Simulation summary

CuMgO4V (#63) was studied in r2SCAN0, where its V/N equals 11 Å³/atom.
CrMg3N4 (#121) was studied in r2SCAN+rVV10, where its V/N equals 12 Å³/atom.
Within DFT-r2SCAN, Pt4Cu3Sb (I4/mmm) is found to have a V/N of 14 Å³/atom.
CoV (#221) was studied in HSEsol, where its V/N equals 12 Å³/atom.
GeMg4O8Si (#216) ((001)-plane biaxial strain: -0.75%) was studied in rigid-ion Morse (force field), where its V/N equals 10 Å³/atom.
Within r2SCAN+rVV10, Ce2CsCuTe4 (#63) is found to have a V/N of 35 Å³/atom.
Within DFT-r2SCAN, B7Fe4Nb3 (#63) is found to have a V/N of 9 Å³/atom.
Within DFT-r2SCAN, LiO8SbTa2 (#65) is found to have a V/N of 11 Å³/atom.
Within DFT-HSE06, CrVO4-type InPO4 (Cmcm) is found to have a V/N of 12 Å³/atom. Experimentally, it has a volume of 11.75 Å³/atom (diffraction).
F6SrTa (#166) was studied in DFT-r2SCAN, where its V/N equals 21 Å³/atom.
Within DFT-PBEsol, Co5MoRhTa (#123) is found to have a V/N of 12 Å³/atom.
AlIn3N5Sc (#160) was studied in DFT-r2SCAN, where its V/N equals 14 Å³/atom.
Within r2SCAN+rVV10, C20H17F5N2O2 (#1) is found to have a V/N of 9 Å³/atom. In the lab, it shows a volume of 10.54 Å³/atom (293 K, diffraction).
Ge6Pd20Y3 (#225) was studied in DFT-r2SCAN, where its V/N equals 16 Å³/atom.
Al3Cu3Ir (#160) was studied in DFT-r2SCAN, where its V/N equals 14 Å³/atom.
Within DFT-r2SCAN, Fe3Hf2Mn (#194) is found to have a V/N of 15 Å³/atom.